Compound	Space group	Case	Functional	Remark	Result	experiment
monoclinic Ba2SiP2	P21/c	conduction electrons	r2SCAN+SOC	The undoped crystal's own electrons and holes change the coefficient by 10 μV/K or more up to 10¹⁸ per cm³ at 600 K and up to 10¹⁹ at 900 K, and the second set's often at heavier doping and lower temperature too. Those values hang on the gap, and on giving electrons and holes the same relaxation time. r2SCAN usually makes a gap too narrow. HSE06 gives these bands a gap of 0.80 eV	Seebeck coefficient at 600 K (doping 1e+18 per cm³) -506 μV/K; Seebeck coefficient at 600 K (doping 1e+19 per cm³) -364 μV/K; Seebeck coefficient at 600 K (doping 1e+20 per cm³) -181 μV/K; Seebeck coefficient at 600 K (doping 1e+21 per cm³) -58 μV/K	-
AgCuHgGeS4	I-4	-	r²SCAN	-	elastic constant (C16) -1.0 GPa	-
tetragonal PbZr3O8	I-42m	-	r²SCAN	-	elastic constant (C11) 415 GPa; elastic constant (C12) 130 GPa; elastic constant (C13) 78.7 GPa; elastic constant (C33) 259 GPa; elastic constant (C44) 19.5 GPa; elastic constant (C66) 17.8 GPa	-
cubic K3P6N11	P4132	N-site C, Wyckoff position 8c at (0.2, 0.2, 0.2), chemical potentials set by the host's decomposition phases	r2SCAN with HSE06 band edges	-	formation energy with Fermi level in mid gap 1.11 eV	-
tetragonal Ca2MgAg3Zn4	P-4m2	-	r²SCAN	-	resistivity times mean free path along worst axis 15.6 ×10⁻¹⁶ Ω m²	-
Na2NiFeF7	Imma	-	r2SCAN+U	-	effective density of valence states at 300 K 3.5e+20 per cm³; distance to the next valence band of its spin 0.56 eV; distance to the valence top of the other spin 0.17 eV	-
CaSn5Te6	C2/m	-	HSE06+SOC	-	undoped Seebeck coefficient (300 K) 124 μV/K; undoped Seebeck coefficient (600 K) 72 μV/K; undoped Seebeck coefficient (900 K) 42 μV/K	-
Ca3VN3	Cmcm	Ca vacancy, site 4c at 0 0.11 0.25, in the growth that favours it most	r2SCAN with HSE06 band edges	further charges may be stable	formation energy with Fermi level at valence band top (charge -1) 3.55 eV; formation energy with Fermi level at valence band top (charge -2) 4.49 eV	-
cubic La12Co6Cu	Im-3	-	r²SCAN	the magnetic order is undecided	largest atomic moment 0.94 μB; magnetisation 0.02 T; size of the spin polarisation at Fermi level 3 %; lead of parallel spins over the best other order -18 meV per magnetic atom	-
monoclinic K2CdP2O7	C2/c	-	r²SCAN	-	electronic permittivity 2.64; ionic permittivity 5.22; refractive index 1.62; birefringence 0.008; reflectance below the gap 0.057; electronic polarisability 14.0 Å³ per formula unit	-
rhombohedral YGa(BO3)2	R-3	temperature: 300, grain: 20	Boltzmann equation in r2SCAN	-	mean lattice thermal conductivity at 300 K by the Boltzmann equation in r2SCAN 10.03 W/(m K); lattice thermal conductivity in its worst direction at 300 K by the Boltzmann equation in r2SCAN 9.58 W/(m K); ratio of the best direction's lattice thermal conductivity to the worst's at 300 K by the Boltzmann equation in r2SCAN 1.07; mean width of the phonons, as a share of their frequency, at 300 K by the Boltzmann equation in r2SCAN 1.68 %; share of the lattice thermal conductivity that is tunnelling between modes at 300 K by the Boltzmann equation in r2SCAN 3.65 %; mean lattice thermal conductivity in r2SCAN at 300 K in grains of 20 nm 4 W/(m K)	-
hexagonal SrCaP2	P-62m	300 K	r2SCAN+rVV10	-	lattice thermal conductivity within one 100 nm grain (a) 3.5 W/(m K); lattice thermal conductivity within one 100 nm grain (b) 3.5 W/(m K); lattice thermal conductivity within one 100 nm grain (c) 3.8 W/(m K)	-
triclinic C20H16Cl2N4O8Pt	P-1	-	r2SCAN+rVV10	-	gap slope with pressure -62.8 meV/GPa; calculated gap slope with log volume 1.05 eV; calculated least direct gap slope with log volume 0.54 eV; hydrostatic bulk modulus 16.7 GPa	-
monoclinic KNpGeO5	C2/c	-	r²SCAN	-	volume 16 Å³ per atom	-
MnCo8	I4/mmm	-	r²SCAN	-	density 8.71 g/cm³; energy above competing phases 44 meV/atom; cohesive energy 4.57 eV/atom; states at Fermi level 0.59 per eV per atom	-
monoclinic SnI2 (201) surface	C2/m	I-terminated, with I and Sn beneath, from the bulk band edges	HSE06	-	surface ionization energy 6.0 eV	SnI2 (C2/m): surface ionisation energy 5.64 eV (film, UPS)